Simulation summary

We ran r²SCAN on Pd$_4$BBi in C2/c and found that its colour CIELAB (L*) is 80, its colour CIELAB (a*) is -1, its colour CIELAB (b*) is 6 and its colour CIELAB (C*) is 6. We ran r²SCAN+rVV10 on Ba$_2$SrSnSe$_4$ in P2/m and found that its elastic constant (C46) is 14.4 GPa. When Na$_6$BeO$_4$ in P6$_3$mc is calculated with r²SCAN, the field gradient Vzz (Be) is -0.103 ×10²¹ V/m², the field gradient's asymmetry (Be) is 0.00, the quadrupole coupling size (Be) is 0.131 MHz and the highest NQR line (Be) is 0.066 MHz. We ran r²SCAN+U+rVV10 on Co3(PO4)2·8H2O in C2/m and found that its net moment is 0.08 μB per atom. We ran r²SCAN on the Dy$_2$Pd$_2$In (201) surface in P4/mbm (top layer Pd, then Dy) and found that its outer atoms move out from slab middle (Pd) is -0.19 Å. We ran r²SCAN+rVV10 on Cs$_3$NpPu$_3$Te$_8$ in R$\bar{3}$m and found that its sizes of spin moments (with spin-orbit coupling, Np) is 3.39 μB, its sizes of spin moments (with spin-orbit coupling, Pu) is 4.73 μB and its net spin moment (with spin-orbit coupling) is 17.51 μB per formula unit. When Ag3Au2Zn in Cmmm is calculated with r²SCAN, the reflectance (450 nm) is 66 %, the reflectance (550 nm) is 81 %, the reflectance (633 nm) is 89 % and the reflectance (650 nm) is 89 %. When Au3In in I4/mmm is calculated with r²SCAN, the volume is 18.4 Å³ per atom. When Au3In (Pmmn) is measured, the volume is 17.98 Å³/atom (diffraction). We ran vdW-DF2 on CaHOBr in P6$_3$mc and found that its volume is 18.5 Å³ per atom. We ran r²SCAN+U on Cu3MnV4O14 in P1 and found that its shear modulus is 28.9 GPa, its Young's modulus is 75.6 GPa, its Poisson ratio is 0.31, its density is 3.77 g/cm³, its hydrostatic bulk modulus is 53.0 GPa and its universal anisotropy index is 2.6. We ran WC on LiNi$_2$Si in Fm$\bar{3}$m and found that its density of states within about 0.2 eV of the Fermi level is 0.578 states/eV per atom and its mean Fermi velocity is 5.117 10⁵ m/s. We ran r²SCAN on LiInAs$_2$O$_7$ in C2 and found that its mean electron mass is 0.38 electron masses. We ran HSEsol on Sr$_2$Cu$_2$O$_5$ in Pbam (remark: doubtful) and found that its theoretical smallest direct gap is 0.745 eV. When Ga4AlN2Sb3 in R3m is calculated with PBEsol, the volume is 21.0 Å³ per atom. We ran r²SCAN+rVV10 shifted to the HSE06 gap on C$_{11}$H$_{16}$N$_2$O$_3$ in P$\bar{1}$ and found that its refractive index at long wavelengths is 1.72, its electronic permittivity is 2.97, its refractive index at 589 nm is 1.76, its birefringence at long wavelengths is 0.290, its birefringence at 589 nm is 0.344 and its Abbe number is 23. We ran HSE06 on LaZr2Ga2 in I4/mmm and found that its density of states within about 0.2 eV of the Fermi level is 1.030 states/eV per atom. We ran r²SCAN on BaZn$_2$Sn$_2$ in P4/nmm and found that its resistivity times mean free path along worst axis is 85.1 ×10⁻¹⁶ Ω m². We ran r²SCAN+U on MgNiO$_2$ in I4$_1$/amd (temperature: 300) and found that its share of the heat-carrying phonons' scattering that is by four-phonon collisions at 300 K by the Boltzmann equation in r2SCAN+U is 6.2 % and its free path beyond which half of the heat is carried at 300 K by the Boltzmann equation in r2SCAN+U is 405.0 nm. When CoPtSnO$_6$ in P4$_2$nm is calculated with r²SCAN+U, the states at the Fermi level per eV per atom of its element (Co 3d) is 0.12, the states at the Fermi level per eV per atom of its element (Pt 5d) is 0.65, the states at the Fermi level per eV per atom of its element (Sn 5s) is 0.005, the states at the Fermi level per eV per atom of its element (Sn 5p) is 0.020 and the states at the Fermi level per eV per atom of its element (O 2p) is 0.20. We ran r²SCAN on a (10-10)-oriented Cu2ScLaSi2 surface in P-3m1 (CuSi termination above LaSc) and found that its work function is 4.23 eV. We ran r²SCAN on Cs$_2$Rb$_2$RuO$_4$ in C2/m and found that its field gradient Vzz (O) is -1.92 ×10²¹ V/m², its field gradient's asymmetry (O) is 0.23, its quadrupole coupling size (O) is 1.19 MHz and its highest NQR line (O) is 0.353 MHz. When Zr$_4$ZnGa in P4/mcc is calculated with r²SCAN, the reflectance (450 nm) is 55 %, the reflectance (550 nm) is 56 %, the reflectance (633 nm) is 54 % and the reflectance (650 nm) is 53 %. We ran r²SCAN on η-carbide W$_3$Co$_3$C and found that its magnetisation is 0.69 T and its spin polarisation at Fermi level is -15 %. When the BaCoTeO$_6$ (001) surface in C2 (top layer half a plane of Ba, then 3 O, from the bulk band edges) is calculated with HSE06, the surface electron affinity is 1.61 eV.